Within r2SCAN+D3(BJ), rhombohedral Sc7AlN8 (R-3m) is found to have a formation energy per atom of -2.2 eV/atom. Within r2SCAN shifted to the HSE06 gap, AgCuHgGeS4 (I-4) is found to have a calculated offset of the absorption onset above the band gap of 0.02 eV, a direct optical absorption onset E_onset at 10 μm⁻¹ of 2.16 eV, an optical absorption coefficient for vertical transitions at a wavelength of 589 nm of 9.2 per μm and a maximum theoretical PV efficiency for a 0.5-micrometer-thick absorber (direct absorption only) of 31.0 %. monoclinic K2NiRh2O6 (C2/m) was studied in r2SCAN+U shifted to the HSE06 gap, where its calculated offset of the absorption onset above the band gap equals 0.03 eV, its direct optical absorption onset E_onset at 10 μm⁻¹ equals 1.26 eV and its maximum theoretical PV efficiency for a 0.5-micrometer-thick absorber (direct absorption only) equals 31.9 %. Within r²SCAN, trigonal SrGeTeO6 (P312) is found to have a κ_ph,a (300 K, r2SCAN BTE) of 12.30 W/(m·K), a lattice thermal conductivity along the b axis at 300 K (BTE, r2SCAN) of 12.30 W/(m·K), a phonon thermal conductivity along the c axis at 300 K from r2SCAN Boltzmann transport calculations of 5.68 W/(m·K), a cutoff MFP giving half of the total lattice thermal conductivity at 300 K by the BTE with the r2SCAN meta-GGA of 35.0 nm, a direction-averaged phonon thermal conductivity of the isotopically pure crystal at 300 K from the Boltzmann transport equation with r2SCAN of 10.27 W/(m·K) and a τ_4ph⁻¹/τ_tot⁻¹ for heat-carrying modes (r2SCAN-BTE, T = 300 K) of 5.1 %. Within r2SCAN+U, monoclinic ferric niobate (P2/c) (at 300 K) is found to have a phonon thermal conductivity (κ_ph) of 8.0 W/(m·K), a κ_lat without phonon-isotope scattering of 8.0 W/(m·K), a lattice thermal conductivity of a polycrystal with 100 nm grains of 5.6 W/(m·K), a lattice component of thermal diffusivity of 2.8 mm²/s, a volumetric heat capacity at constant volume of 2.86 MJ/(m³ K) and a heat-capacity-weighted anharmonic phonon linewidth as a percentage of frequency of 2.1. Within PBEsol+DMFT, monoclinic LuCoGaO4 (Cm) (at 12 GPa) is found to have a calculated bandgap of 2.4 eV. Within r²SCAN, tetragonal Ni4Pt3 (I4/mmm) is found to have a 11 component of the elastic stiffness tensor in Voigt notation of 376 GPa, a 12 component of the elastic stiffness tensor in Voigt notation of 157 GPa, a 13 component of the elastic stiffness tensor in Voigt notation of 197 GPa, a 33 component of the elastic stiffness tensor in Voigt notation of 269 GPa, a 44 component of the elastic stiffness tensor in Voigt notation of 130 GPa and a 66 component of the elastic stiffness tensor in Voigt notation of 91.5 GPa. Within r²SCAN, tetragonal Mg3Rh5P2 (P4/mbm) is found to have a small-sphere absorption in water over the 400–700 nm range of 21 μm²/μm³ and a small-sphere absorption in water over the 700–1350 nm range of 5.2 μm²/μm³. Within r2SCAN+rVV10, monoclinic SnSiS3 (P2_1/c) is found to have a tin electric field gradient (V_zz) of -13.8 ×10²¹ V/m², a (V_xx − V_yy)/V_zz at the Sn site of 0.06, a silicon electric field gradient (V_zz) of 1.34 ×10²¹ V/m² and a (V_xx − V_yy)/V_zz at the Si site of 0.79. triclinic AgMnF5 (P-1) was studied in r2SCAN+U, where its silver electric field gradient (V_zz) equals -7.53 ×10²¹ V/m² and its (V_xx − V_yy)/V_zz at the Ag site equals 0.63. CaRuSn4 (I4/mcm) was studied in r²SCAN, where its volume per atom equals 24 Å3/atom. Within r²SCAN, tetragonal Nb5In (P4/mmm) (+2.4% biaxial strain in the (001) plane) is found to have a lowest optical phonon frequency at Γ (imaginary shown as negative) of 88.91 1/cm. Within r2SCAN shifted to the HSE06 gap, tetragonal GdBi2O4F (P4/mmm) is found to have a calculated offset of the absorption onset above the band gap of 0.60 eV, a direct optical absorption onset E_onset at 10 μm⁻¹ of 4.39 eV, an optical absorption coefficient for vertical transitions at a wavelength of 589 nm of 0.00 per μm and a maximum theoretical PV efficiency for a 0.5-micrometer-thick absorber (direct absorption only) of 4.8 %. Within r²SCAN, monoclinic Mn2PtAu4 (C2/m) is found to have a magnetic polarization J of 0.89 T and a spin polarization at the Fermi level of -6 %. Experiment gives V2C (Pbcn) a volume of 10.99 Å³/atom (diffraction). V2C (Pbcn) was studied in r²SCAN, where its volume per atom equals 11 Å3/atom. In the lab, Y2O2S (P-3m1) shows a band gap of 4.8 eV. Within HSE, hexagonal Y2O2S (P-3m1) is found to have a calculated min. direct gap of 4.39 eV and a bandgap calculated with spin–orbit coupling (SOC) of 4.11 eV. tetragonal Sc3Ir2Cu (P4/mmm) was studied in HSE (remark: doubtful), where its electronic DOS in a window of about ±0.2 eV centered on the Fermi energy equals 0.307 states/eV per atom. cubic europium(II) titanate was studied in r²SCAN, where its first-step mass gain due to Mg uptake equals 4.9 %. The point defect H_i in monoclinic Zn2GeSiN4 (P2_1) was studied in HSE, where its trap level E_t − E_v (+/−) equals 3.39 eV and its trap depth E_c − E_t (+/−) equals 0.77 eV. monoclinic La2SiO4(CN2) (P2_1/c) was studied in r²SCAN, where its m*_DOS (electrons) equals 22 m0, its effective conduction band density of states (300 K) equals 2.6e+21 per cm³, its CB1–CB2 separation equals 0.00 eV, its m_h* equals 2.2 m0, its hole DOS effective mass equals 4.5 m0 and its valence-band effective DOS at 300 K equals 2.4e+20 per cm³. orthorhombic Mo2CrIr5 (Amm2) was studied in r2SCAN+SOC, where its orbital moment μ_L of Cr for spins parallel to the a axis equals 0.070 μB. Within r²SCAN, orthorhombic Na2AgAlP2 (Ibam) is found to have a volume per atom of 20 Å3/atom. Within HSE03, Ge2H6O2Se (Cmcm) (on the lattice of Ge2H6O2S) is found to have a calculated lowest direct bandgap of 3.636 eV and a harmonic mean of the directional hole effective masses of 1.333 m0. Within HSE, the (01-12) surface plane of rhombohedral Zr2Ru3Sb2 (R3m) (outermost layer 2 Sb, subsurface 2 Ru, from the bulk band edges) is found to have a conduction band minimum below the vacuum level of 3.6 eV.